First-principles data

At the N12 level, ZnBeSi2As4 (I-4, no. 82) shows a reciprocal of the direction-averaged inverse hole effective mass of 0.221 mₑ, a Voigt–Reuss–Hill shear modulus of 54.98 GPa, a modulus of elasticity (Hill average) of 134.9 GPa, a C11 of 134.2 GPa and a C12 of 55.21 GPa.

At the r2SCAN level, ordered Hf0.75Ti0.25Zn2 (P3m1, no. 156) shows a magnitude of ms(Ti) with SOC of 1.43 μ_B.

At the r2SCAN level, Al2PbSi2O8 (P-3, no. 147) shows an area-averaged γ of the equilibrium crystal shape (ECS) of 0.70 J/m^2, a fractional area of the dominant set of symmetry-equivalent faces on the Wulff polyhedron of 51 %, an equilibrium morphology flatness of 2.06, an equilibrium crystal shape (ECS) elongation of 1, a sphericity of the Wulff shape of 0.79 and an E_form (5 nm NP) of -2.803 eV atom⁻¹.

According to r2SCAN, a H interstitial adjacent to Al substituting for Hf in HfO2 (hafnium oxide) (Pca2_1, no. 29) has a pairing energy (positive if bound) for Al_Hf′ + H_i^• → (Al_Hf–H_i)^× of 0.79 eV and a pairing energy (positive if bound) for Al_Hf′ + H_i′ → (Al_Hf–H_i)′′ of -0.02 eV.

At the optB86b-vdW level, Al3AsSb2 (I-4m2) (-3.6% biaxial strain in the (001) plane, other dimensions held) shows an E_strain of 31.05 meV/atom and an average in-plane stress (σxx + σyy)/2 (tensile > 0) of -5.418 GPa.

At the LDA level, Si substituting for N (next to 1 Al, 2 Ga and 1 In) in InGaAlN3 (indium gallium aluminum nitride) (Cc, no. 9) (with 16.7% silicon) (remark: doubtful) shows a cell spin magnetic moment of 0.358 μ_B and a largest on-site spin moment of 0.184 μ_B.

According to r2SCAN+rVV10, AuCsSiS3 (C2/m, no. 12) has a volume per atom of 28 A^3/atom.

At the r2SCAN+rVV10 level, La6CSe5 (C2/m) shows a λ_dip (reflectance) of 720 nm and a reflectance at the dip minimum of 12 %.

At the HSE06 level, CsAu (cesium auride) (Pm-3m, no. 221) shows a theoretical smallest direct gap of 1.65 eV.

According to r2SCAN, MgIr4Zn2Ge (magnesium iridium zinc germanide) (P4/mmm, no. 123) has a real part ε1 of the complex permittivity for 633 nm light of 2.9 and an imaginary permittivity ε″ at 633 nm of 14.

At the r2SCAN+rVV10 level, NiIn2SnO6 (R3) (remark: doubtful) shows a reciprocal of the direction-averaged inverse hole effective mass of 2.283 mₑ.

According to r2SCAN, Mg2RhGa8 (P4/mmm) has an absorptive part of the interband relative permittivity at 0.5 eV of 149, an absorptive part of the interband relative permittivity at 0.75 eV of 97, an absorptive part of the interband relative permittivity at 1 eV of 61, an absorptive part of the interband relative permittivity at 1.25 eV of 46, an absorptive part of the interband relative permittivity at 1.5 eV of 49 and an absorptive part of the interband relative permittivity at 2 eV of 32.

According to r2SCAN + SOC, holes in Hf2Ni2GaSb (I-42d) (remark: The undoped crystal's own electrons and holes change the coefficient by 10 μV/K or more up to 10¹⁹ per cm³ at 600 K and up to 10²⁰ at 900 K, and the second set's often at heavier doping and lower temperature too. Those values, of which some even have their sign reversed, hang on the gap, and on giving electrons and holes the same relaxation time. HSE06 gives these bands a gap of 0.50 eV) has a S (600 K, doping 1e+18 cm⁻³) of 151 μV K⁻¹, a S (600 K, doping 1e+19 cm⁻³) of 484 μV K⁻¹, a S (600 K, doping 1e+20 cm⁻³) of 309 μV K⁻¹ and a S (600 K, doping 1e+21 cm⁻³) of 131 μV K⁻¹.

According to r2SCAN+rVV10, Na2SrI2Br2 (C2/m) has a theoretical minimum direct band gap with spin-orbit coupling of 3.61 eV.

According to r2SCAN, BaInGe (barium indium germanide) (P3m1, no. 156) has an unscreened Drude ħω_p of 3.37 eV, a minimum principal-axis bare plasma energy ħω_p,min of 3.30 eV, an energy of the lowest plasmon mode of 10.67 eV, an interband transition threshold of 0.50 eV, an absorptance averaged over the solar spectrum in the opaque limit of 58 % and a visible transmittance T_vis at a film thickness of 10 nm of 33 %.

At the HSE06+D3 level, TeSe2 (C2) (-2% uniaxial strain along [010]) shows a lowest Γ-point phonon frequency excluding acoustic modes (imaginary reported as negative) of 97.54 cm⁻¹.

According to r2SCAN + SOC, conduction-band electrons in TaNiP2 (tantalum nickel phosphide) (Pnma, no. 62) (remark: The undoped crystal's own electrons and holes change the coefficient by 10 μV/K or more up to 10²¹ per cm³ at 300 K, up to 10²¹ at 600 K and up to 10²¹ at 900 K, and the second set's often at heavier doping and lower temperature too. Those values, of which some even have their sign reversed, hang on the overlap, and on giving electrons and holes the same relaxation time. r2SCAN can close a real gap) has a S (600 K, doping 1e+21 cm⁻³) of 4 μV K⁻¹.

Experiment gives Ba3SrNb2O9 (P63/mmc) a volume of 16.33 Å³/atom (diffraction). At the r2SCAN level, Ba3SrNb2O9 (barium strontium niobium oxide) (P-3m1, no. 164) shows a volume per atom of 16 A^3/atom.

At the r2SCAN level, intermetallic Sr2Mg4Ag3Zn (P-4m2, no. 115) shows a density of states at the Fermi energy of 0.51 per eV per atom.

According to PBEsol, Sr2Cu2CdO2Se2 (I4/mmm) has a mass density of 6.276 g/cm^3, a mean NN distance of 2.420 Å, a unit cell dimension a of 4.261 Å, a c-axis lattice parameter of 17.62 Å and a mean bond length between the Cd site and its 4 nearest neighbours of 2.131 Å.

At the r2SCAN level, In3BN2P2 (P-4m2, no. 115) shows a lowest Γ-point phonon frequency excluding acoustic modes (imaginary reported as negative) of 73.01 cm⁻¹.

According to HSE06, Rb3Pm2AcSe6 (rubidium promethium actinium selenide) (C2/m, no. 12) (remark: 4f levels left out) has a theoretical smallest direct gap of 3.20 eV, a theoretical Eg^SOC of 2.72 eV and a theoretical minimum direct band gap with spin-orbit coupling of 3.13 eV.

According to r2SCAN, ZnBeGe2As4 (I-4, no. 82) (remark: signs depend on the cell's orientation) has a lattice-mediated part of the Pockels coefficient r63 of 0.59 pm/V, a lattice-mediated part of the Pockels coefficient r41 of 0.58 pm/V, a lattice-mediated part of the Pockels coefficient r51 of 0.00 pm/V and a lattice-mediated part of the Pockels coefficient r13 of -0.06 pm/V.

According to r2SCAN, La3In2Ga (P-3m1) (-1.5% uniaxial strain along [11-20]) has a D(E) averaged from about 0.2 eV below to about 0.2 eV above EF of 0.500 states/eV per atom, an E_strain of 1.279 meV/atom and a σ (uniaxial, tension positive) of -0.864 GPa.

According to HSE06 + SOC, MgSnAsP (Cc) has an intrinsic σ/τ along the most conductive axis at 900 K of 0.00013 ×10¹⁸ per Ω m s, an undoped conductivity-to-relaxation-time ratio in the second most conductive principal direction at 900 K of 0.00011 ×10¹⁸ per Ω m s and an undoped electrical conductivity over relaxation time along the third principal axis at 900 K of 0.00010 ×10¹⁸ per Ω m s.

According to r2SCAN, intermetallic La3Pt4Al2 (C2/m, no. 12) has an absorptive part of the interband relative permittivity at 0.5 eV of 80, an absorptive part of the interband relative permittivity at 0.75 eV of 48, an absorptive part of the interband relative permittivity at 1 eV of 32, an absorptive part of the interband relative permittivity at 1.25 eV of 25, an absorptive part of the interband relative permittivity at 1.5 eV of 22 and an absorptive part of the interband relative permittivity at 2 eV of 13.

According to r2SCAN+U, CoFeCrO4 (Imma) (at 600 K) has a median mean free path Λ of thermal energy carriers of 59 nm, a median group velocity vg of the heat carriers of 3.8 km/s and a median lifetime of the phonons responsible for heat conduction of 13 ps.

According to r2SCAN, NiPt2PdSiGe (P3m1, no. 156) ((3,3) superlattice) has a formation energy of -0.5 eV atom⁻¹.

At the r2SCAN level, Y2Rh3Ge5 (yttrium rhodium germanide) (Ibam, no. 72) shows a shear modulus μ of 44.2 GPa, an elastic modulus of 120 GPa, a Poisson's coefficient ν of 0.35, a mass density of 7.96 g/cm^3, a hydrostatic bulk modulus of 133 GPa and an elastic anisotropy (universal index) of 1.0.

At the r2SCAN level, ThO2 (Fm-3m) shows an average Th Bader charge of 2.77 e and an average O Bader charge of -1.39 e.

At the PET-OMAD-S (machine-learned potential) level, ZnAlBiS (R3m) (remark: without LO-TO splitting) shows a highest Γ-point phonon frequency of 402 cm⁻¹.

At the r2SCAN+U level, CoTeO4 (P2_1/c, no. 14) (absolute temperature 300 K) shows a lattice thermal conductivity of 17 W/(m K), an isotopically pure κph of 17 W/(m K), a phonon thermal conductivity for a grain size of 100 nm of 10 W/(m K), a phonon thermal diffusivity Dph of 6.1 mm²/s, a volumetric heat capacity at constant volume of 2.74 MJ/(m³ K) and a heat-capacity-weighted anharmonic phonon linewidth as a percentage of frequency of 1.0.